1. Ag2MoI4O14 in C2/c: DFT (r2SCAN) volume 14.8 Å³ per atom; vs experiment: volume 14.80 Å³/atom (293 K, diffraction)
2. CaGa₄Pt₂Sr in Amm2, #38: DFT (r2SCAN) imaginary part of the dielectric constant due to interband transitions at 0.5 eV 45, imaginary part of the dielectric constant due to interband transitions at 0.75 eV 43, imaginary part of the dielectric constant due to interband transitions at 1 eV 28, imaginary part of the dielectric constant due to interband transitions at 1.25 eV 21, imaginary part of the dielectric constant due to interband transitions at 1.5 eV 23, imaginary part of the dielectric constant due to interband transitions at 2 eV 15
3. V3Pt on Si(001): DFT (r2SCAN) interfacial energy 0.89 J/m²
4. MnS3O9 in Cc: r²SCAN+U bulk modulus K 18 GPa
5. NaPb₇Sn₈Te₁₆ in Cm, #8, spin-unpolarized: HSEsol calculated electronic band gap 0.00 eV
6. Ag₃N₅O₆ in Cmc2₁, #36, negative charge carriers (e⁻): r²SCAN+SOC thermopower S with 1e+18 carriers/cm³ at 300 K -656 uV/K, thermopower S with 1e+19 carriers/cm³ at 300 K -458 uV/K, thermopower S with 1e+20 carriers/cm³ at 300 K -263 uV/K, thermopower S with 1e+21 carriers/cm³ at 300 K -96 uV/K
7. BaGa₂Sn₂ in I4/mmm, #139: DFT (r2SCAN) magnitude of e²qQ/h at the Ga site 15.7 MHz, highest ν_NQR(Ga) 7.87 MHz, electric field gradient (EFG) Vzz at tin nuclei 3.95 ×10²¹ V/m², electric field gradient asymmetry η at the tin nucleus 0.00
8. Al₆As₃GaP₄ in R3m, #160, (0001) in-plane biaxial strain of +0.8%: DFT (r2SCAN) directionally averaged hole effective mass (harmonic mean) 0.318 m₀, E_strained − E_unstrained 1.590 meV atom⁻¹, mean in-plane normal stress in the tension-positive convention 1.487 GPa